{"compound": "Ba2AsBr", "space_group": "R-3m, No. 166", "method": "DFT (r2SCAN)", "bulk modulus [GPa]": 27}
{"compound": "Sc4GeAs3", "space_group": "Pm-3m", "method": "DFT (r2SCAN)", "bulk modulus [GPa]": 89}
{"compound": "BaSr2As", "space_group": "R-3m, No. 166", "method": "r²SCAN+rVV10", "bulk modulus [GPa]": 15}
{"compound": "HAsTeO5", "space_group": "P2_1/c, No. 14", "method": "r²SCAN+rVV10", "bulk modulus [GPa]": 40}
{"compound": "Li3DyP2", "space_group": "P-3m1, No. 164", "method": "DFT (r2SCAN)", "bulk modulus [GPa]": 66}
{"compound": "Pt2CuAg", "space_group": "R-3m, No. 166", "method": "DFT (r2SCAN)", "bulk modulus [GPa]": 196}
{"compound": "Zn2Ge2As3P", "space_group": "C2, No. 5", "method": "DFT (r2SCAN)", "bulk modulus [GPa]": 73}
{"compound": "Pt2Au3", "space_group": "R-3m, No. 166", "method": "DFT (r2SCAN)", "bulk modulus [GPa]": 193}
{"compound": "LaMoO5", "space_group": "P-1, No. 2", "method": "r²SCAN+U", "bulk modulus [GPa]": 67}
{"compound": "Ti2W8Se13S16", "space_group": "P-1", "method": "r²SCAN+rVV10", "bulk modulus [GPa]": 38}
{"compound": "TaVGaC", "space_group": "P6_3mc, No. 186", "method": "DFT (r2SCAN)", "bulk modulus [GPa]": 196}
{"compound": "Rb3SeF", "space_group": "Pm-3m, No. 221", "method": "r²SCAN+rVV10", "bulk modulus [GPa]": 25}
{"compound": "In3Al2P4As", "space_group": "Imm2, No. 44", "method": "PET-OMAD-S (machine-learned potential)", "bulk modulus [GPa]": 69}
{"compound": "HfGeN2O", "space_group": "I4mm, No. 107", "method": "DFT (PBEsol)", "bulk modulus [GPa]": 147}
{"compound": "Tb2Sc3S7", "space_group": "C2/m", "method": "DFT (r2SCAN)", "bulk modulus [GPa]": 90}
{"compound": "Ti2MnPdPt2Al2", "space_group": "P-4m2", "method": "DFT (r2SCAN)", "bulk modulus [GPa]": 158}
{"compound": "La2PdCuSb2O2", "space_group": "P-4m2, No. 115", "method": "MACE-MPA-0 (machine-learned potential)", "bulk modulus [GPa]": 74}
{"compound": "Ba2Ca3Pt2", "space_group": "C2/m, No. 12", "method": "DFT (r2SCAN)", "bulk modulus [GPa]": 20}
{"compound": "ScMn3Ge2", "space_group": "P6_3/mmc, No. 194", "method": "DFT (r2SCAN)", "bulk modulus [GPa]": 86}
{"compound": "potassium lithium sulfate", "space_group": "Pna2_1, No. 33", "method": "DFT (r2SCAN)", "bulk modulus [GPa]": 35}
{"compound": "Li3Nb6O11", "space_group": "P-3m1, No. 164", "method": "DFT (r2SCAN)", "bulk modulus [GPa]": 124}
{"compound": "Al3GaP2As2", "space_group": "Pmm2, No. 25", "method": "DFT (r2SCAN)", "bulk modulus [GPa]": 83}
{"compound": "rock-salt magnesium sulfide", "method": "optB86b-vdW", "bulk modulus [GPa]": 77, "experiment": "bulk modulus = 78.9 GPa (powder, high-pressure equation of state)"}
{"compound": "Ba2Sr2Se3Te", "space_group": "Pmmm, No. 47", "method": "DFT (PBEsol)", "bulk modulus [GPa]": 40}
{"compound": "Ga2AlP2As", "space_group": "I-4m2, No. 119", "method": "PET-OMat-S (machine-learned potential)", "bulk modulus [GPa]": 72}
{"compound": "CaHfBr6", "space_group": "Pmma, No. 51", "method": "rVV10", "bulk modulus [GPa]": 27}
{"compound": "Ba2Sr2Bi2O", "space_group": "I4/mmm", "method": "DFT (PBEsol)", "bulk modulus [GPa]": 38}
{"compound": "AuV2O6", "space_group": "P-1, No. 2", "method": "r²SCAN+U", "bulk modulus [GPa]": 32}
{"compound": "CoRh3P4S4", "space_group": "R3, No. 146", "method": "PET-OMat-S (machine-learned potential)", "bulk modulus [GPa]": 155}
{"compound": "BaLaGa", "space_group": "P4/nmm, No. 129", "method": "DFT (r2SCAN)", "bulk modulus [GPa]": 25}
{"compound": "MnIn2O5", "space_group": "Pnma, No. 62", "method": "r²SCAN+U", "bulk modulus [GPa]": 193}
{"compound": "Ba2GeSb2", "space_group": "P2_1/c, No. 14", "method": "r²SCAN+rVV10", "bulk modulus [GPa]": 33}